Calculated properties

compound & space group & system & functional & remark & highest Γ-point phonon frequency [cm⁻¹] & experiment \\
\hline
Ni₄O₈Zn & R3̄m, rhombohedral & - & CHGNet 0.3.0 (machine-learned potential) & without LO-TO splitting & 532 & - \\
AlLaMgY & F4̄3m, cubic & - & DFT-PBEsol & without LO-TO splitting & 221 & - \\
GaLaLi & P6₃/mmc, hexagonal & - & PET-OMAD-S (machine-learned potential) & without LO-TO splitting & 346 & - \\
MnTe₂Zn & P4̄m2, tetragonal & - & r2SCAN+rVV10 & without LO-TO splitting & 204 & - \\
ordered Sc₀.₅Al₀.₅N & P3m1, trigonal & -0.8% biaxial strain in the (0001) plane & DFT-PBEsol & without LO-TO splitting & 753 & - \\
Zn2BN2Cl & C2/c & - & optB88-vdW & without LO-TO splitting & 1681 & - \\
AsLaSSr & R3m, rhombohedral & +3.6% shear strain between [11-20] and [0001] & DFT (r2SCAN) & without LO-TO splitting & 214 & - \\
BeMg3O4 & I-42m & - & r2SCAN+D3(BJ) & without LO-TO splitting & 658 & - \\
RbSc(SeO3)(SeO4) & R-3m & - & DFT (r2SCAN) & has imaginary modes; without LO-TO splitting & 978 & - \\
CoLuZn & Imma, orthorhombic & - & PET-OMat-S (machine-learned potential) & without LO-TO splitting & 268 & - \\
ZrTe2 & Fd-3m & - & DFT-PBEsol & without LO-TO splitting & 206 & - \\
O₆ThTi₂ & C2/c, monoclinic & - & DFT (r2SCAN) & without LO-TO splitting & 733 & O6ThTi2 (brannerite (monoclinic), C2/m): highest zone-centre phonon = 765 cm⁻¹ (ceramic, Raman spectroscopy) \\